{"compound": "RuIrZnSn", "space_group": "F-43m", "method": "r²SCAN", "elastic stiffness C11 [GPa]": 330, "elastic stiffness C12 [GPa]": 160, "elastic stiffness C44 [GPa]": 108}
{"compound": "Hf3Zr3Pt4", "space_group": "No. 6", "method": "r²SCAN", "number of 5d electrons per hafnium atom in filled states": 3.0, "barycentre of the filled part of the Hf 5d band referenced to the Fermi energy [eV]": -2.47, "number of 4d electrons per zirconium atom in filled states": 3.0, "barycentre of the filled part of the Zr 4d band referenced to the Fermi energy [eV]": -2.15, "number of 5d electrons per platinum atom in filled states": 8.8, "barycentre of the filled part of the Pt 5d band referenced to the Fermi energy [eV]": -4.26}
{"compound": "Mn3Fe2Pt", "space_group": "No. 156", "method": "HSE", "remark": "not the ground state", "average DOS within approximately ±0.2 eV of the Fermi level [states/eV per atom]": 0.456, "spin polarization P close to the Fermi level [%]": -43.32, "highest spin moment of any atom [μB]": 4.125}
{"compound": "La2Ni4ZnSb3", "space_group": "No. 115", "method": "r²SCAN", "volume per atom [A^3/atom]": 19.3}
{"compound": "HfVGa", "space_group": "No. 129", "system": "(100) face, 5.5-Å-thick slab", "method": "LDA", "E_vac − EF [eV]": 4.13}
{"compound": "HgCdO2", "space_group": "No. 166", "system": "(01-12) face", "method": "r2SCAN+rVV10", "valence band maximum below the vacuum level [eV]": 5.35}
{"compound": "aluminum vanadate", "space_group": "No. 2", "system": "vanadium-site vacancy, most favourable growth environment for this defect, position 2i, (x, y, z) = (0.0, 0.5, 0.76)", "method": "r2SCAN with HSE06 band edges", "remark": "further charges may be stable", "formation energy E_f of the defect with charge +1 for a Fermi level at the top of the valence band [eV]": 3.85, "formation energy E_f of the defect with charge 0 for a Fermi level at the top of the valence band [eV]": 6.28, "formation energy E_f of the defect with charge -1 for a Fermi level at the top of the valence band [eV]": 9.00, "formation energy E_f of the defect with charge -2 for a Fermi level at the top of the valence band [eV]": 12.70, "formation energy E_f of the defect with charge -3 for a Fermi level at the top of the valence band [eV]": 16.36, "formation energy E_f of the defect with charge -5 for a Fermi level at the top of the valence band [eV]": 26.77}
{"compound": "La3Ga5ZrO14", "space_group": "No. 150", "method": "r2SCAN+U, at the ground state's structure", "estimated energy of the trivalent cerium 5d state below the bottom of the conduction band [eV]": 0.00}
{"compound": "Li4Ga2Al", "space_group": "No. 166", "method": "r²SCAN", "bulk modulus B [GPa]": 41}
{"compound": "LaCrOS2", "space_group": "No. 62", "system": "T/K = 300", "method": "r²SCAN", "lattice thermal conductivity κL [W/(m K)]": 7.0, "lattice thermal conductivity κ_pure of isotopically pure material [W/(m K)]": 7.1, "phonon thermal conductivity for a grain size of 100 nm [W/(m K)]": 4.6, "lattice thermal diffusivity (D_lat) [mm²/s]": 3.5, "CV [MJ/(m³ K)]": 2.04, "anharmonic phonon line width in % of frequency (heat-capacity-weighted average)": 0.94}
{"compound": "K2CdSb(SH)S3", "space_group": "P-1", "method": "r2SCAN and r2SCAN+rVV10", "highest polar LO phonon frequency [cm^-1]": 2617}
{"compound": "rhenium ditelluride", "space_group": "No. 2", "method": "r2SCAN+rVV10", "E_above_hull [meV atom⁻¹]": 60, "cohesive energy per atom [eV per atom]": 4.44, "crystallographic density Dx [g/cc]": 9.40, "DFT+SOC formation energy [eV per atom]": -0.071, "measured": "ReTe2 (orthorhombic, Pbca): density = 9.712 g/cm³ (X-ray density)"}
{"compound": "HoNi2Si2", "space_group": "No. 139", "method": "r²SCAN", "shear modulus G [GPa]": 77.9, "Young's modulus of elasticity [GPa]": 199, "Poisson's ratio": 0.28, "crystallographic density Dx [g/cc]": 7.70, "bulk modulus [GPa]": 150, "universal elastic anisotropy index": 0.18}
{"compound": "lead(II) oxide", "space_group": "No. 146", "method": "Meep, on r2SCAN with the gap of HSE06", "wire grid polarizer contrast ratio at 248 nm [dB]": 36.3, "WGP transmittance at 248 nm [%]": 44}
{"compound": "Sc4Cu3Al", "space_group": "No. 123", "method": "r²SCAN", "unscreened Drude plasma frequency ħω_p [eV]": 4.12, "lowest principal unscreened plasma frequency [eV]": 3.71, "lowest plasmon excitation energy [eV]": 13.28, "quasi-static Q_LSPR (−ε1/ε2) at 633 nm": 0.01, "solar absorptance of an opaque sample [%]": 46, "luminous transmittance T_lum for a 10 nm thin film [%]": 39}
{"compound": "AlCr2VO6", "space_group": "No. 146", "method": "r2SCAN+U", "elastic stiffness C11 [GPa]": 397, "elastic stiffness C12 [GPa]": 153, "elastic stiffness C13 [GPa]": 160, "elastic stiffness C33 [GPa]": 385, "elastic stiffness C44 [GPa]": 129, "elastic stiffness C14 [GPa]": -4.0}
{"compound": "amorphous Si59Al30Zr11 oxide", "method": "r2SCAN+rVV10", "remark": "a learned potential made the glass; the cells have voids", "cv (harmonic, 500 K) [kJ/(kg K)]": 0.890, "cv (harmonic, 600 K) [kJ/(kg K)]": 0.943}
{"compound": "monoclinic Y2O3", "space_group": "C2/m", "method": "DD-r2SCANH with spin-orbit coupling", "calculated energy gap [eV]": 6.70, "measured": "Y2O3 (Ia-3): optical gap = 5.61 eV (polycrystal, Tauc analysis of the UV absorption edge)"}
{"compound": "Ni2RhCu2", "space_group": "No. 12", "method": "r2SCAN + SOC", "spin-only saturation magnetization μ₀M_s [T]": 0.40}
{"compound": "RbBeVO4", "space_group": "No. 33", "method": "r²SCAN", "electron m* (∥ c) [m₀]": 4.3, "me* along a [m₀]": 5.0, "me* along b [m₀]": 5.2}
{"compound": "CaNi2CuGa4", "space_group": "No. 166", "method": "r²SCAN", "volume per atom [A^3/atom]": 16.0}
{"compound": "Fr2TlCuF6", "space_group": "No. 225", "method": "HSE", "calculated energy gap [eV]": 2.03}
{"compound": "BaMg5Bi4", "space_group": "No. 164", "system": "Mg-site vacancy, 1b lattice site, (x, y, z) = (0, 0, 0.5), growth limit where this defect forms most easily", "method": "r2SCAN+rVV10 with HSE06 band edges", "formation energy E_f of the defect with charge 0 for a Fermi level at the top of the valence band [eV]": 1.23, "formation energy E_f of the defect with charge -1 for a Fermi level at the top of the valence band [eV]": 1.23, "formation energy E_f of the defect with charge -2 for a Fermi level at the top of the valence band [eV]": 1.26}
{"compound": "Y2TiPd3Ga4", "space_group": "No. 115", "method": "r²SCAN", "number of 4d electrons per yttrium atom in filled states": 1.9, "barycentre of the filled part of the Y 4d band referenced to the Fermi energy [eV]": -2.21, "number of 3d electrons per titanium atom in filled states": 2.8, "barycentre of the filled part of the Ti 3d band referenced to the Fermi energy [eV]": -1.30, "number of 4d electrons per palladium atom in filled states": 9.2, "barycentre of the filled part of the Pd 4d band referenced to the Fermi energy [eV]": -3.61}